First-principles data

We ran PBEsol on L12 Pd3Pt (Pm-3m) and found that its mean linear thermal expansion coefficient at 300 K is 9.582 10⁻⁶/K, its mean Grüneisen parameter at 300 K is 2.293, its heat capacity at constant pressure at 300 K is 102.24 J/(mol K) and its entropy at 298.15 K is 146.92 J/(mol K). When orthorhombic PtSi is calculated with PBEsol, the mean linear thermal expansion coefficient at 300 K is 8.546 10⁻⁶/K, the mean Grüneisen parameter at 300 K is 1.998, the heat capacity at constant pressure at 300 K is 46.10 J/(mol K) and the entropy at 298.15 K is 62.06 J/(mol K). Experimentally, PtSi (Pnma) has a linear thermal expansion coefficient of 14 10⁻⁶/K (298 K). When the strontium palladium arsenide SrPd₂As₂ (Fmmm, No. 69) is calculated with PBEsol, the mean linear thermal expansion coefficient at 300 K is 16.61 10⁻⁶/K, the mean Grüneisen parameter at 300 K is 2.214, the heat capacity at constant pressure at 300 K is 126.00 J/(mol K) and the entropy at 298.15 K is 206.95 J/(mol K). When SrPd2As2 (I4/mmm) is measured, the heat capacity is 124 J/(mol K) (300 K, relaxation calorimetry). We ran PET-OMAD-S (machine-learned potential) on the calcium lead selenide CaPbSe₂ (P4/mmm, No. 123) and found that its mean linear thermal expansion coefficient at 300 K is 18.77 10⁻⁶/K, its mean Grüneisen parameter at 300 K is 1.822, its heat capacity at constant pressure at 300 K is 100.20 J/(mol K) and its entropy at 298.15 K is 175.28 J/(mol K). When villiaumite (NaF) is calculated with PET-OMAD-S (machine-learned potential), the mean linear thermal expansion coefficient at 300 K is 34.98 10⁻⁶/K, the mean Grüneisen parameter at 300 K is 1.621, the heat capacity at constant pressure at 300 K is 47.72 J/(mol K) and the entropy at 298.15 K is 52.32 J/(mol K). When it is measured, the linear thermal expansion coefficient is 36 10⁻⁶/K (293 K), the Grüneisen parameter is 1.72 (298.15 K, thermodynamic), the heat capacity is 46.8 J/(mol K) (298 K) and the standard entropy is 51.16 J/(mol K) (single crystal, 298.15 K). We ran PBEsol on Sr₅CaN₂Bi₂ (I4/mmm, No. 139) and found that its mean linear thermal expansion coefficient at 300 K is 13.53 10⁻⁶/K, its mean Grüneisen parameter at 300 K is 1.382, its heat capacity at constant pressure at 300 K is 239.3 J/(mol K) and its entropy at 298.15 K is 389.9 J/(mol K). We ran PBEsol on InBN₂ (P4̄m2, No. 115) and found that its mean linear thermal expansion coefficient at 300 K is 5.488 10⁻⁶/K, its mean Grüneisen parameter at 300 K is 1.330, its heat capacity at constant pressure at 300 K is 64.80 J/(mol K) and its entropy at 298.15 K is 55.12 J/(mol K). We ran PBEsol on CuAu-I GaAlAs₂ and found that its mean linear thermal expansion coefficient at 300 K is 4.931 10⁻⁶/K, its mean Grüneisen parameter at 300 K is 0.636, its heat capacity at constant pressure at 300 K is 90.88 J/(mol K) and its entropy at 298.15 K is 121.56 J/(mol K). We ran LDA on intermetallic SrCa (P4/mmm, No. 123) and found that its mean linear thermal expansion coefficient at 300 K is 19.06 10⁻⁶/K, its mean Grüneisen parameter at 300 K is 0.957, its heat capacity at constant pressure at 300 K is 51.52 J/(mol K) and its entropy at 298.15 K is 95.34 J/(mol K). We ran LDA on the cadmium telluride CdTe and found that its mean linear thermal expansion coefficient at 300 K is 4.498 10⁻⁶/K, its mean Grüneisen parameter at 300 K is 0.512, its heat capacity at constant pressure at 300 K is 48.70 J/(mol K) and its entropy at 298.15 K is 93.00 J/(mol K). Experimentally, it has a linear thermal expansion coefficient of 4.9 10⁻⁶/K (300 K), a Grüneisen parameter of -0.85 (zincblende, low-temperature limit, from thermal expansion), a heat capacity of 49.4 J/(mol K) (zincblende, 300 K) and a standard entropy of 100.4 J/(mol K) (298 K). We ran PBEsol on the indium phosphide InP and found that its mean linear thermal expansion coefficient at 300 K is 4.320 10⁻⁶/K, its mean Grüneisen parameter at 300 K is 0.587, its heat capacity at constant pressure at 300 K is 45.30 J/(mol K) and its entropy at 298.15 K is 64.60 J/(mol K). Experiment gives it a linear thermal expansion coefficient of 4.6 10⁻⁶/K (sphalerite, 300 K), a Grüneisen parameter of 0.6 (high-temperature value, thermal expansion), a heat capacity of 45.5 J/(mol K) (300 K) and a standard entropy of 59.8 J/(mol K) (298.15 K, evaluated compilation). We ran PBEsol on B1 MgSe and found that its mean linear thermal expansion coefficient at 300 K is 16.75 10⁻⁶/K, its mean Grüneisen parameter at 300 K is 1.706, its heat capacity at constant pressure at 300 K is 48.24 J/(mol K) and its entropy at 298.15 K is 65.96 J/(mol K). In the lab, it shows a heat capacity of 47.98 J/(mol K) (rock salt, 298 K) and a standard entropy of 62.76 J/(mol K) (rock salt, 298 K). We ran PBEsol on D03 W₃Ta and found that its mean linear thermal expansion coefficient at 300 K is 4.509 10⁻⁶/K, its mean Grüneisen parameter at 300 K is 1.626, its heat capacity at constant pressure at 300 K is 96.40 J/(mol K) and its entropy at 298.15 K is 131.24 J/(mol K). We ran PBEsol on Cd₂SeS (Cm, No. 8) and found that its mean linear thermal expansion coefficient at 300 K is 2.928 10⁻⁶/K, its mean Grüneisen parameter at 300 K is 0.335, its heat capacity at constant pressure at 300 K is 94.60 J/(mol K) and its entropy at 298.15 K is 159.96 J/(mol K). When MoP (P-6m2) is calculated with PBEsol, the mean linear thermal expansion coefficient at 300 K is 5.167 10⁻⁶/K, the thermal expansion coefficient across the c axis at 300 K is 5.275 10⁻⁶/K, the thermal expansion coefficient along the c axis at 300 K is 4.953 10⁻⁶/K, the mean Grüneisen parameter at 300 K is 1.454, the heat capacity at constant pressure at 300 K is 42.72 J/(mol K) and the entropy at 298.15 K is 40.98 J/(mol K). We ran PET-OMAD-S (machine-learned potential) on bcc K (at 6 gigapascals) and found that its mean linear thermal expansion coefficient at 300 K is 25.28 10⁻⁶/K, its mean Grüneisen parameter at 300 K is 1.474, its heat capacity at constant pressure at 300 K is 25.30 J/(mol K) and its entropy at 298.15 K is 48.22 J/(mol K). In the lab, K (Im-3m) at ambient pressure shows a linear thermal expansion coefficient of 83 10⁻⁶/K (at STP), a Grüneisen parameter of 1.34 (293 K, from expansion), a heat capacity of 29.58 J/(mol K) (298.15 K) and a standard entropy of 64.7 J/(mol K) (298.15 K, evaluated compilation). When Zn3HgTe4 (P-43m) is calculated with PBEsol, the mean linear thermal expansion coefficient at 300 K is 7.543 10⁻⁶/K, the mean Grüneisen parameter at 300 K is 0.820, the heat capacity at constant pressure at 300 K is 194.32 J/(mol K) and the entropy at 298.15 K is 350.40 J/(mol K). We ran PBEsol on rock-salt SnTe (Fm3̄m, No. 225) and found that its mean linear thermal expansion coefficient at 300 K is 18.23 10⁻⁶/K, its mean Grüneisen parameter at 300 K is 2.001, its heat capacity at constant pressure at 300 K is 50.82 J/(mol K) and its entropy at 298.15 K is 99.92 J/(mol K). Experimentally, it has a linear thermal expansion coefficient of 20.8 10⁻⁶/K (300 K), a heat capacity of 12.422 cal/(mol K) (298 K) and a standard entropy of 100 J/(mol K) (298.15 K). When Mg8SnGe3 (Pm-3m) is calculated with PET-OMAD-S (machine-learned potential), the mean linear thermal expansion coefficient at 300 K is 18.04 10⁻⁶/K, the mean Grüneisen parameter at 300 K is 1.481, the heat capacity at constant pressure at 300 K is 286.9 J/(mol K) and the entropy at 298.15 K is 384.0 J/(mol K). When rock-salt NbC (at 4 gigapascals) is calculated with PET-OMAD-S (machine-learned potential), the mean linear thermal expansion coefficient at 300 K is 9.212 10⁻⁶/K, the mean Grüneisen parameter at 300 K is 2.749, the heat capacity at constant pressure at 300 K is 38.26 J/(mol K) and the entropy at 298.15 K is 39.92 J/(mol K). When NbC (Fm-3m) at ambient pressure is measured, the heat capacity is 36.9 J/(mol K) (300 K) and the standard entropy is 35.1 J/(mol K) (298 K). When NbC (fcc (γ), Fm-3m) at ambient pressure is measured, the linear thermal expansion coefficient is 6.6 10⁻⁶/K. We ran PBEsol on W and found that its mean linear thermal expansion coefficient at 300 K is 4.347 10⁻⁶/K, its mean Grüneisen parameter at 300 K is 1.683, its heat capacity at constant pressure at 300 K is 24.17 J/(mol K) and its entropy at 298.15 K is 32.89 J/(mol K). Experimentally, it has a linear thermal expansion coefficient of 4.5 10⁻⁶/K (298 K, CRC Handbook value), a Grüneisen parameter of 1.54 (293 K), a heat capacity of 24.6 J/(mol K) (bcc, 293 K) and a standard entropy of 33.5 J/(mol K) (bcc, 298 K). When the sodium chloride NaCl is calculated with PBEsol, the mean linear thermal expansion coefficient at 300 K is 37.37 10⁻⁶/K, the mean Grüneisen parameter at 300 K is 1.643, the heat capacity at constant pressure at 300 K is 50.42 J/(mol K) and the entropy at 298.15 K is 71.50 J/(mol K). In the lab, it shows a linear thermal expansion coefficient of 40 10⁻⁶/K (halite, 273 to 373 K), a Grüneisen parameter of 1.57 (high-temperature limit, thermal expansion data), a heat capacity of 49.8 J/(mol K) (rock salt, 273 K) and a standard entropy of 72.13 J/(mol K) (298.15 K). When intermetallic LaZn (Pm3̄m, No. 221) (at 4 gigapascals) is calculated with PBEsol, the mean linear thermal expansion coefficient at 300 K is 6.592 10⁻⁶/K, the mean Grüneisen parameter at 300 K is 0.766, the heat capacity at constant pressure at 300 K is 50.34 J/(mol K) and the entropy at 298.15 K is 92.82 J/(mol K). When rock-salt SrS (Fm-3m) (at 4 GPa) is calculated with PBEsol, the mean linear thermal expansion coefficient at 300 K is 9.675 10⁻⁶/K, the mean Grüneisen parameter at 300 K is 1.310, the heat capacity at constant pressure at 300 K is 47.26 J/(mol K) and the entropy at 298.15 K is 63.68 J/(mol K). Measurements on SrS (Fm-3m) at ambient pressure find a heat capacity of 48.7 J/(mol K) (298.15 K, evaluated compilation) and a standard entropy of 68.2 J/(mol K) (298.15 K, evaluated compilation). Measurements on SrS (rock salt, Fm-3m) at ambient pressure find a linear thermal expansion coefficient of 14 10⁻⁶/K (298 K). When the calcium oxide CaO is calculated with PBE, the mean linear thermal expansion coefficient at 300 K is 13.05 10⁻⁶/K, the mean Grüneisen parameter at 300 K is 1.654, the heat capacity at constant pressure at 300 K is 43.46 J/(mol K) and the entropy at 298.15 K is 41.94 J/(mol K). In the lab, CaO (Fm-3m) shows a linear thermal expansion coefficient of 13 10⁻⁶/K (ceramic, 293 to 1273 K), a Grüneisen parameter of 1.31, a heat capacity of 42 J/(mol K) (298.15 K, evaluated compilation) and a standard entropy of 9.5 cal/(mol K) (cubic). When rock-salt ScSe is calculated with PBEsol, the mean linear thermal expansion coefficient at 300 K is 14.59 10⁻⁶/K, the mean Grüneisen parameter at 300 K is 1.987, the heat capacity at constant pressure at 300 K is 49.20 J/(mol K) and the entropy at 298.15 K is 69.12 J/(mol K). We ran LDA on rock-salt AgCl (at 4 gigapascals) and found that its mean linear thermal expansion coefficient at 300 K is 14.50 10⁻⁶/K, its mean Grüneisen parameter at 300 K is 1.795, its heat capacity at constant pressure at 300 K is 49.20 J/(mol K) and its entropy at 298.15 K is 86.16 J/(mol K). Measurements on AgCl (Fm-3m) at ambient pressure find a heat capacity of 52.886 J/(mol K) (298.15 K). Measurements on AgCl (chlorargyrite, Fm-3m) at ambient pressure find a standard entropy of 96.2 J/(mol K) (298.15 K). Measurements on AgCl (cubic, Fm-3m) at ambient pressure find a linear thermal expansion coefficient of 30 10⁻⁶/K. Measurements on AgCl (rock salt, Fm-3m) at ambient pressure find a Grüneisen parameter of 2.081 (293 K). When the zirconium tantalum carbide ZrTa₃C₄ (Pm3̄m, No. 221) is calculated with PBEsol, the mean linear thermal expansion coefficient at 300 K is 5.260 10⁻⁶/K, the mean Grüneisen parameter at 300 K is 1.847, the heat capacity at constant pressure at 300 K is 149.36 J/(mol K) and the entropy at 298.15 K is 152.72 J/(mol K). We ran PET-OMAD-S (machine-learned potential) on Sr3CaO4 (Pm-3m) and found that its mean linear thermal expansion coefficient at 300 K is 18.69 10⁻⁶/K, its mean Grüneisen parameter at 300 K is 2.297, its heat capacity at constant pressure at 300 K is 185.84 J/(mol K) and its entropy at 298.15 K is 221.68 J/(mol K). When Au is calculated with PET-OMAD-S (machine-learned potential), the mean linear thermal expansion coefficient at 300 K is 16.82 10⁻⁶/K, the mean Grüneisen parameter at 300 K is 3.373, the heat capacity at constant pressure at 300 K is 25.78 J/(mol K) and the entropy at 298.15 K is 48.52 J/(mol K). As measured, it has a linear thermal expansion coefficient of 14 10⁻⁶/K (bonding wire), a Grüneisen parameter of 3.03 (fcc, 298 K, from expansion, compressibility and heat capacity), a heat capacity of 25.5 J/(mol K) (298 K) and a standard entropy of 47.4 J/(mol K) (fcc, 298 K). We ran PET-OMAD-S (machine-learned potential) on wulfenite (PbMoO4) (I41/a) and found that its mean linear thermal expansion coefficient at 300 K is 16.37 10⁻⁶/K, its mean Grüneisen parameter at 300 K is 1.516, its heat capacity at constant pressure at 300 K is 121.50 J/(mol K) and its entropy at 298.15 K is 162.90 J/(mol K). Measurements on it find a linear thermal expansion coefficient of 18.7 10⁻⁶/K (powder, 298 to 1173 K, high-temperature X-ray diffraction), a Grüneisen parameter of 1.393 (298 K, Hill average from single-crystal elastic constants, ultrasonic pulse), a heat capacity of 119.7 J/(mol K) (298.15 K) and a standard entropy of 166 J/(mol K) (tetragonal). When intermetallic Al₂Ir (P4/mmm, No. 123) is calculated with PBEsol, the mean linear thermal expansion coefficient at 300 K is 6.183 10⁻⁶/K, the mean Grüneisen parameter at 300 K is 1.270, the heat capacity at constant pressure at 300 K is 68.34 J/(mol K) and the entropy at 298.15 K is 89.82 J/(mol K).